According to r2SCAN, MoAu5 in Cmmm (remark: not the ground state) has an electronic DOS in a window of about ±0.2 eV centered on the Fermi energy of 0.487 states/eV per atom, a degree of spin polarisation around EF of 8.21 % and a highest spin moment of any atom of 2.559 Bohr magnetons. According to PBEsol, L12 CrPt3 in Pm-3m (+0.75% biaxial strain in the (001) plane) has an electronic DOS in a window of about ±0.2 eV centered on the Fermi energy of 1.197 states/eV per atom, an average band velocity magnitude at EF of 2.949 10⁵ m/s, a degree of spin polarisation around EF of 58.16 %, a highest spin moment of any atom of 2.697 Bohr magnetons, an E(ε) − E(0) of 1.852 meV atom⁻¹ and a mean in-plane stress σ∥ (positive = tensile) of 2.652 GPa. Experiment gives unstrained CrPt3 (Pm-3m) an ordered moment of 2.88 μB (for Cr, polarized neutron diffraction). At the HSE06 level, monoclinic V5Pd in C2/m, monoclinic (-2.25% (001) biaxial strain, out-of-plane dimension fixed) shows an electronic DOS in a window of about ±0.2 eV centered on the Fermi energy of 0.519 states/eV per atom, an E(ε) − E(0) of 20.99 meV atom⁻¹ and a mean in-plane stress σ∥ (positive = tensile) of -12.10 GPa. According to rVV10, a sheet of monoclinic Hf3Ta2Se10 in C2/m, monoclinic (1L) has an electronic DOS in a window of about ±0.2 eV centered on the Fermi energy of 0.380 states/eV per atom.